monoclinic As1 Bi2 Mg2 P1 [C2] by GGA-PBEsol -> volume 26.2 Å³/atom
tetragonal H4 K1 Mg1 Rb1 [I4mm], P = 10 GPa by PBEsol+D4 -> volume 12.3 Å³/atom
YWN3 [C2/m] by r²SCAN -> volume 14.4 Å³/atom
hexagonal Os1 Ru1 [P-6m2] by r²SCAN -> volume 13.8 Å³/atom
ceria (CeO₂) [Fm-3m] by HSEsol -> volume 12.8 Å³/atom; vs experimental value: volume = 13.19 Å³/atom (295 K, diffraction)
monoclinic Cu1 La1 N2 Zr1 [P2₁/m] by r²SCAN -> volume 14.4 Å³/atom
cubic Al6 Mg1 P4 Te4 [F-43m] by r2SCANh -> volume 25.4 Å³/atom
tetragonal Ge1 O4 Ti1 [P-42₁m], SL with (m, n) = (2, 2) by rigid-ion Morse (force field) -> volume 9.9 Å³/atom
tetragonal Fe2 Pt1 [I4₁/amd] by r²SCAN -> volume 13.4 Å³/atom
rhombohedral Al2 As2 Sr1 [R-3m] by r2SCAN+rVV10 -> volume 24.6 Å³/atom
Hg3ZnTe4 [Amm2], at 1 GPa by HSE -> volume 32.9 Å³/atom
SrPbW2Se8 [I-4] by HSE -> volume 29.9 Å³/atom
Fe2P-type Ni₂P by r²SCAN -> volume 10.9 Å³/atom; vs experimental value: volume = 11.17 Å³/atom (diffraction)
monoclinic Ba2 O9 P2 V1 [C2/c] by r2SCAN+U -> volume 15.3 Å³/atom; vs experimental value: Ba2 O9 P2 V1 (C2): volume = 15.30 Å³/atom (diffraction)
monoclinic F6 Li1 Pb1 Ti1 [Cc] by r2SCAN+U -> volume 14.1 Å³/atom
Mg3ZnS4 [R3m] by MACE-MPA-0 (machine-learned potential) -> volume 22.5 Å³/atom
tetragonal Cr3 Fe1 S4 [I-42m] by r²SCAN (remark: doubtful: the cell isn't fully relaxed) -> volume 20.7 Å³/atom
monoclinic Br8 Na2 Pu1 U1 [P2/m] by r2SCAN+U -> volume 34.7 Å³/atom
orthorhombic Au3 Ba6 F1 [Cmc2₁] by r²SCAN -> volume 39.7 Å³/atom
Hf2Zr2Mo3Mn5 [P-6m2] by r²SCAN -> volume 17.0 Å³/atom
rhombohedral F9 Rb3 Zn2 [R-3c] by r²SCAN -> volume 15.7 Å³/atom
tetragonal Al2 Cr1 Mn1 [P4mm] by r²SCAN -> volume 12.4 Å³/atom
monoclinic Bi1 S6 Sb2 Sc1 [Cm] by LDA -> volume 21.7 Å³/atom
WCoNi6 [P4/mmm] by HSEsol -> volume 10.9 Å³/atom
monoclinic Br3 Cl1 U1 [C2/m] by r2SCAN+rVV10 -> volume 33.0 Å³/atom
hexagonal Ge2 Ir3 La1 [P6/mmm] by r2SCAN+rVV10 -> volume 17.6 Å³/atom
monoclinic Nb1 O4 Sc1 [C2/c] by r²SCAN -> volume 11.0 Å³/atom
monoclinic Gd1 O9 Ta3 [P2₁/m] by r²SCAN -> volume 12.6 Å³/atom
Cu5Au6Zn [Immm] by r²SCAN -> volume 14.7 Å³/atom
monoclinic Al1 Br12 In3 [C2], biaxially strained by +1.6% in the (100) plane by PET-MAD-S 1.6+D3(BJ) (machine-learned potential) -> volume 30.9 Å³/atom
orthorhombic Pd1 Y1 [Cmcm] by r²SCAN -> volume 22.4 Å³/atom
Heusler HfNi2Al [Fm-3m] by GGA-PBEsol -> volume 13.7 Å³/atom